Simulation summary

## Mg₅MnSb₄ in P3m1
r2SCAN+rVV10 results
F_vib(50 K): 27 meV atom⁻¹
F_vib(100 K): 22 meV atom⁻¹
F_vib(298 K): -35 meV atom⁻¹
F_vib(600 K): -181 meV atom⁻¹
F_vib(1000 K): -435 meV atom⁻¹

## Sb₂S₃ in R-3m
r2SCAN+rVV10 results
electron DOS effective mass: 0.34 m_e
effective density of states for electrons at T = 300 K: 4.9e+18 cm⁻³
energy distance from the lowest conduction band to the next: 0.81 eV
hole effective mass mp*: 0.58 m_e
hole density-of-states effective mass: 0.77 m_e
valence band effective density of states Nv at 300 K: 1.7e+19 cm⁻³

## InAlSb₂ in P-4m2
r2SCAN+rVV10 and r2SCAN results
wavenumber of the most intense Raman band: 52 cm⁻¹
Raman peak area percent (strongest line): 32
differential Raman cross section per unit volume of the strongest line: 4000 ×10⁻⁹ per cm per sr
total Raman scattering efficiency: 12000 ×10⁻⁹ per cm per sr
average electronic dielectric constant: 11.98

## K2SrMgSb2 in Pmc21
r2SCAN+rVV10 results
Vzz(Sr): 2.57 ×10²¹ V/m²
ηQ(Sr): 0.04
Sr quadrupolar coupling constant CQ (absolute value): 18.9 MHz
highest zero-field quadrupole resonance frequency of the Sr nuclei: 3.16 MHz
Vzz(Mg): -0.75 ×10²¹ V/m²
ηQ(Mg): 0.71

## WO₃ in P6, (10-10) face
DFT-r2SCAN results
specific surface energy: 0.50 J/m²

## Th₂N₂Se in P6₃/mmc
DFT-r2SCAN results
formation energy from the elements: -2.19 eV/atom

## Rb₂KHg₂F₇ in I4/mmm
r2SCAN+SOC results
spin splitting ΔEVB: 0.00 meV
valence-band spin-splitting constant: 0.00 eV Å
spin-orbit-induced spin splitting in the conduction band: 0.00 meV
conduction-band spin-splitting constant α: 0.00 eV Å

## C₁₅H₁₄FNO₂ in C2
DFT-HSE06 results
theoretical band-gap energy: 3.54 eV

## CaLa₄Si₃O₁₃ in P6₃
DFT-r2SCAN results
remark: signs depend on the cell's orientation
piezoelectric coefficient e14: -0.55 C/m2
piezoelectric coefficient e15: -0.09 C/m2
piezoelectric coefficient e31: -0.29 C/m2
piezoelectric coefficient e33: -0.34 C/m2

## ScPt₂Zn in Fm-3m
DFT-PBEsol results
remark: doubtful: the cell is unstable against strain in DFT
C11: 120.1 GPa
C12: 191.6 GPa
C44: 74.22 GPa

## RbPt2S3 in R-3m
r2SCAN shifted to the HSE06 gap results
theoretical absorption onset energy minus bandgap: 0.04 eV
photon energy at which the direct absorption coefficient reaches 10 μm⁻¹: 2.55 eV
absorption coefficient at 589 nm from direct transitions: 0.00 per μm
ideal solar cell efficiency η (thickness L = 0.5 μm, direct absorption): 17.9 %

## Ba₂AsBr in R-3m
r2SCAN+rVV10 results
avg. Bader charge (Ba): 1.36 e
avg. Bader charge (As): -1.87 e
avg. Bader charge (Br): -0.86 e

## Mn₃Pd₇ in C2/m, magnetic moments reversed on every other (010) plane
DFT-PBEsol results
density: 10.57 g cm⁻³
average nearest-neighbour interatomic distance: 2.678 Å

## Rb₂PdP₂ in Cmcm, (100) face, 13.0 Å thick layer
DFT-PBEsol results
specific surface energy: 0.35 J/m²

## FrYPo₂ in P6₃/mmc
r2SCAN+rVV10 results
ab-plane effective electron mass: 0.45 m_e
electron effective mass me* along the c direction: 0.57 m_e

## Ca₃SnSe₄ in Pm-3m
r2SCAN+rVV10 results
bulk modulus: 55 GPa

## Cu₂CdSnS₂Te₂ in Fmm2
DFT-PBEsol results
polycrystalline transverse sound velocity: 1.915 km/s
elastic Debye temperature θD: 219.7 K

## SrMgZn in P-62m
DFT-r2SCAN results
Bader volume averaged over Sr sites: 22.1 Å³
Bader volume averaged over Mg sites: 17.1 Å³
Bader volume averaged over Zn sites: 44.1 Å³

## Ni₃P in I-4
DFT-r2SCAN results
relative volume increase due to zero-point motion: 0.61 % of volume
volume V at T = 300 K: 10.77 Å³ per atom
theoretical density at a temperature of 300 K: 7.98 g cm⁻³
static bulk modulus: 220 GPa
bulk modulus K at T = 0 K: 214 GPa
bulk modulus K at T = 300 K: 208 GPa
measured: volume 10.98 Å³/atom (diffraction), density 7.7 g/cm³ (Fe3P type, 298 K), bulk modulus 195 GPa (schreibersite, 298 K, isothermal, 3rd-order Birch-Murnaghan fit, powder and single-crystal data combined, synchrotron XRD compression)

## Hf₈C₄N in R-3m
DFT-r2SCAN results
L* value: 73
CIELAB a* (+ red, − green): 3
b* value: 0.00
CIELAB chroma C*: 3

## Ca₃Mg₅Zn₁₀ in Cc, (100) face
DFT-r2SCAN results
specific surface energy: 0.90 J/m²

## film of ZnSnAs₂(100) (I-42d) on InGaP₂(001) (P-4m2) [zincblende (100)], lattice match 4
r2SCAN+rVV10 results
shortest interfacial contact distance: 2.32 Å

## junction between LaGa₀.₅Sc₀.₅O₃ and AgTa₀.₅Nb₀.₅O₃, strained to LaGa₀.₅Sc₀.₅O₃ (001)
a dielectric-dependent hybrid+SOC results
VBO (first layer − the second layer): -0.702 eV
theoretical band gap of the first layer: 6.556 eV
theoretical band gap of the second layer: 2.722 eV

## Nd4Cu2O7 in C2/m, electrons
DFT-HSE06 results
Seebeck coefficient α for a doping density of 1e+18/cm³ at 300 K: -401 μV K⁻¹
Seebeck coefficient α for a doping density of 1e+19/cm³ at 300 K: -210 μV K⁻¹
Seebeck coefficient α for a doping density of 1e+20/cm³ at 300 K: -67 μV K⁻¹
Seebeck coefficient α for a doping density of 1e+21/cm³ at 300 K: -58 μV K⁻¹